formula	symmetry	measured	functional	bulk modulus [GPa]
CaSc2Ga3	P4/mmm	-	r²SCAN	65
Pd5Zr4Mg	P4/mmm, No. 123	-	r²SCAN	124
MgGa2O4	Cm	MgGa2O4 (spinel, Fd-3m): bulk modulus 192 GPa (single crystal, 298 K, calculated from measured stiffnesses)	r²SCAN	192
ZnIr2	Cm, No. 8	-	r²SCAN	274
Pd2La2O5	P4_2/m, No. 84	-	r²SCAN	144
Pb3In3Tb2	Pmmm, No. 47	-	r²SCAN+rVV10	62
C15H7FO2	P-1, No. 2	-	r²SCAN+rVV10	14
RuGdGe	Pnma, No. 62	-	r²SCAN	126
Bi7LaS12	P2_1/m, No. 11	-	r²SCAN+rVV10	42
HfRuRh2In2	Cmmm	-	r²SCAN	185
1T-VSe2	-	bulk modulus 46.5 GPa (1T trigonal, 300 K, high-pressure powder x-ray diffraction)	optB88-vdW, Reuss's bound, as under hydrostatic pressure	33
FeGd3O6	Cmc2_1, No. 36	-	r²SCAN+U	143
Mo13Ti3	Amm2, No. 38	-	r²SCAN	239
CoBe3CuO5	R3m, No. 160	-	r²SCAN+U	214
Nb4RbBr11	Pmma, No. 51	-	r²SCAN+rVV10	30
NiCo2P2O8	C2/m, No. 12	-	r²SCAN+U	170